DFT results

Task: estimate the r²SCAN result for Mn3Ti3S8 (space group R-3m).
Answer: volume per atom 19 Å^3/atom

Q: What does PBEsol give for VNiGe (space group Pnma)?
A: The volume per atom is 13 Å^3/atom.

Task: estimate the r²SCAN result for ordered Mg0.5Zn0.5O (space group P-6m2).
Answer: volume per atom 11 Å^3/atom

Task: estimate the r²SCAN result for Sc3S4 (space group C2/m).
Answer: volume per atom 21 Å^3/atom

Task: estimate the r²SCAN+U+rVV10 result for Rb4LiMn3Br12 (space group Im-3m).
Answer: volume per atom 30 Å^3/atom

Task: estimate the PET-OMat-S (machine-learned potential) result for 4H-SiC (space group P63mc).
Answer: volume per atom 10 Å^3/atom
As measured, SiC (R3m) has a volume of 10.33 Å³/atom (diffraction).

Task: estimate the r²SCAN result for FeCoSi (space group F-43m).
Answer: volume per atom 13 Å^3/atom

Task: estimate the r²SCAN result for NbVMo14 (space group Cmmm).
Answer: volume per atom 16 Å^3/atom

Task: estimate the TPSS result for NbPtSi (space group P4/nmm).
Answer: volume per atom 16 Å^3/atom
In experiments on NbPtSi (Pnma), the volume is 15.00 Å³/atom (diffraction).

Q: What does r²SCAN+U give for MgWO4 (space group P-1)?
A: The volume per atom is 13 Å^3/atom.
Measurements on MgWO4 (P2/c) find a volume of 10.98 Å³/atom (diffraction).

Q: What does HSE06 give for AgTaWO6 (space group Pna21)?
A: The volume per atom is 15 Å^3/atom.

Task: estimate the r²SCAN+U result for ZnNiMoO(PO4)2 (space group Pnma).
Answer: volume per atom 12 Å^3/atom

Task: estimate the r²SCAN+rVV10 result for FeNbTe2 (space group Pmna).
Answer: volume per atom 24 Å^3/atom
When it is measured, the volume is 22.38 Å³/atom (diffraction).

Task: estimate the r²SCAN result for YFe2OsB2 (space group R-3m).
Answer: volume per atom 12 Å^3/atom

Task: estimate the r²SCAN+rVV10 result for Rb3GdI4Br2 (space group C2).
Answer: volume per atom 48 Å^3/atom

Task: estimate the HSE06 result for Ag2Pd2Al3 (space group Imm2) (remark: doubtful: it relaxed to a cell whose proportions differ from the given one's by over 8%).
Answer: volume per atom 16 Å^3/atom